DFT results

We ran WC on cubic BaPdTe [F-43m] and found that its V/N is 29.3 Å³/atom.
When orthorhombic Mg2Hf4Zr [Cmmm] is calculated with r2SCAN, the ωp is 3.41 eV, the root-mean-square Fermi velocity is 3.65 ×10⁵ m/s, the figure of merit ρ0λ is 17.2 ×10⁻¹⁶ Ω m², the minimum unscreened plasma frequency is 2.56 eV, the maximum Drude plasma frequency is 3.88 eV and the ρ0λ along the best axis is 13.2 ×10⁻¹⁶ Ω m².
When monoclinic Ni6OF11 [Pm] is calculated with r²SCAN+U, the heat of formation is -2.15 eV/atom.
When free holes in layered antiperovskite Li7O2Br3 is calculated with HSE06 with spin–orbit coupling, the maximum PF/τ at 300 K is 17 ×10¹⁰ W/(m K² s), the maximum PF/τ at 600 K is 38 ×10¹⁰ W/(m K² s) and the maximum PF/τ at 900 K is 44 ×10¹⁰ W/(m K² s).
When orthorhombic ZnInRhO4 [Imma] is calculated with r2SCAN, the high-frequency dielectric constant is 5.33, the ionic permittivity is 5.55, the index of refraction (n) is 2.31, the Δn is 0.131, the reflectance R (hν < Eg) is 0.156 and the electronic polarisability is 11.7 Å³ per formula unit.
When trigonal GaAl3AsSb3 [P3m1] (under uniaxial strain of +2.4% in the [0001] direction) is calculated with r2SCAN, the V/N is 28.2 Å³/atom.
When monoclinic CsTiBr4 [C2/c] is calculated with r²SCAN+U+rVV10, the width of the fully spin-polarized energy window below the VBM is 0.62 eV and the absolute difference between majority- and minority-spin CBM energies is 0.66 eV.
When rhombohedral CdGa4Sb4S [R3m] is calculated with r²SCAN+rVV10, the shear elastic modulus is 30.9 GPa, the E is 78.5 GPa, the ν is 0.27, the mass density is 5.44 g/cm3, the incompressibility K is 56.4 GPa and the universal anisotropy index A^U is 0.58.
When orthorhombic Fe8Co3Pt2Ni3 [Amm2] is calculated with PBEsol, the N(E) within ~0.4 eV of EF is 1.041 states/eV per atom, the spin polarization around the Fermi energy is -35.14 % and the largest local magnetic moment (spin contribution) is 2.672 μB.
We ran r²SCAN+rVV10 on a neutral V_Te center in tetragonal MgHg2CdTe4 [I-42m] (Te-rich limit) and found that its E_f is 1.95 eV.
When monoclinic strontium magnesium tetrafluoride [P21] is calculated with r2SCAN, the V/N is 13.2 Å³/atom. Experiment gives it a volume of 13.31 Å³/atom (298 K, diffraction).
We ran PBEsol on trigonal Nb3Ru2Mo4 [P-3m1] and found that its ρ(300 K) is 39.4 μΩ-cm.
We ran PBEsol+SOC on tetragonal PdNiGe [P4/nmm] ((110) plane strained biaxially by +1.5%) and found that its N(E) within ~0.2 eV of EF is 0.186 states/eV per atom.
When CdIn2S4 [R3m] is calculated with HSE06+D3(BJ), the calculated smallest valence-to-conduction band gap at the same k-point is 0.425 eV. When CdIn2S4 (Fd-3m) is measured, the smallest direct gap is 2.47 eV (300 K, photovoltaic effect).
We ran HSE06 on monoclinic C11H9ClO4 [P21] and found that its calculated energy band gap is 2.93 eV.
We ran MN15-L on tetragonal Rb2BeCdAs2 [P-4m2] and found that its calculated energy band gap is 0.65 eV.